Calculated properties

With DFT-r2SCAN, we obtain for La3InO6 (Ia-3) an atomic volume of 17.0 Å³/atom.
Calculations on La2Mn3ZnSn4 (P-4m2) with SevenNet-l3i5 (machine-learned potential) (remark: not the ground state) yield an atomic volume of 23.5 Å³/atom.
With PET-OMAD-S (machine-learned potential), we obtain for Sc2CuAgSn2S6 (Cm) (-1% uniaxial strain along [100]) an atomic volume of 20.2 Å³/atom.
Calculations on SnTeS4 (P2/m) with r2SCAN+rVV10 yield an atomic volume of 23.9 Å³/atom.
Calculations on Ag4ZrIr3(SO4)8 (P-1) with r2SCANh yield an atomic volume of 13.3 Å³/atom.
Calculations on Mg5Cu (C2/m) with DFT-r2SCAN yield an atomic volume of 20.0 Å³/atom.
Experimentally, Bi2O2Se (I4/mmm) has a volume of 18.49 Å³/atom (diffraction). Calculations on Bi2O2Se (I4/mmm) with WC yield an atomic volume of 18.2 Å³/atom.
With DFT-r2SCAN, we obtain for TaNbAu6Zn4 (P4/mmm) (1 + 1 superlattice) an atomic volume of 16.3 Å³/atom.
With DFT-r2SCAN, we obtain for Bi2GeS4 (Pnma) an atomic volume of 26.0 Å³/atom.
Experiment gives unstrained CaNiN (P42/mmc) a volume of 14.98 Å³/atom (diffraction). Calculations on CaNiN (P4/mmm) (+0.8% uniaxial strain along [001]) with DFT-r2SCAN yield an atomic volume of 15.0 Å³/atom.
With DFT-r2SCAN, we obtain for Ag3CuBe2Si2Se8 (P-4) an atomic volume of 21.7 Å³/atom.
In the lab, Y2O3 (Ia-3) shows a volume of 14.89 Å³/atom (diffraction). Calculations on Y2O3 (R-3c) with DFT-PBEsol yield an atomic volume of 14.3 Å³/atom.
With GFN1-xTB (tight binding), we obtain for Ga5As4Sb (R-3m) an atomic volume of 20.1 Å³/atom.
Calculations on Al2B3N3Sb2 (R3m) with rev-vdW-DF2 yield an atomic volume of 12.7 Å³/atom.
Experiment gives unstrained NiGe (Pnma) a volume of 13.40 Å³/atom (diffraction). With r2SCAN+rVV10, we obtain for NiGe (C2/m) (+1.5% biaxial strain in the (001) plane) an atomic volume of 13.4 Å³/atom.
With DFT-PBEsol, we obtain for Sc2Se2Te (Immm) an atomic volume of 25.8 Å³/atom.
Experiment gives C8H6N2S6 (P21/c) a volume of 13.60 Å³/atom (150 K, diffraction). With r2SCAN+rVV10, we obtain for C8H6N2S6 (P21/c) an atomic volume of 13.2 Å³/atom.
Calculations on NiPt2SnSb2 (P63/mmc) with DFT-r2SCAN yield an atomic volume of 19.4 Å³/atom.
When Cu3SbSe4 (I-42m) is measured, the volume is 22.59 Å³/atom (diffraction). With r2SCAN+rVV10, we obtain for permingeatite (Cu3SbSe4) an atomic volume of 22.3 Å³/atom.
With DFT-r2SCAN, we obtain for Ba2InOsO6 (Fm-3m) an atomic volume of 14.0 Å³/atom.
Calculations on PrRh2Pb (Fm-3m) with DFT-r2SCAN yield an atomic volume of 20.1 Å³/atom.
Calculations on Ca2CuO2Cl (R-3m) with DFT-r2SCAN yield an atomic volume of 18.0 Å³/atom.
Experiment gives C3H2F3N (P212121) a volume of 12.58 Å³/atom (163 K, diffraction). Calculations on C3H2F3N (P212121) with r2SCAN+rVV10 yield an atomic volume of 11.4 Å³/atom.
Measurements on TlAsS2 (P21/c) find a volume of 25.73 Å³/atom (diffraction). With WC, we obtain for TlAsS2 (R3m) an atomic volume of 22.1 Å³/atom.
Calculations on NiPd2Te2 (P63/mmc) with r2SCAN+rVV10 yield an atomic volume of 21.3 Å³/atom.
Calculations on Ca2NBr (R-3m) with DFT (LDA) yield an atomic volume of 19.0 Å³/atom.
With rVV10, we obtain for Mo2O2I7Br (P1) an atomic volume of 30.3 Å³/atom.
Experiment gives PbSnO3 (Fd-3m) a volume of 15.39 Å³/atom (diffraction). Calculations on PbSnO3 (R-3c) with r2SCAN+rVV10 yield an atomic volume of 13.4 Å³/atom.
Calculations on Mg3N2 (R-3c) (+0.5% uniaxial strain along [0001]) with DFT-r2SCAN yield an atomic volume of 11.9 Å³/atom.
With DFT-r2SCAN, we obtain for MoPt3 (Pmmn) an atomic volume of 15.2 Å³/atom.
With DFT-r2SCAN, we obtain for MnNi3Ge2 (P63/mmc) an atomic volume of 12.4 Å³/atom.
With r2SCAN+rVV10, we obtain for Rb2Sc2PaSe6 (C2/m) an atomic volume of 30.7 Å³/atom.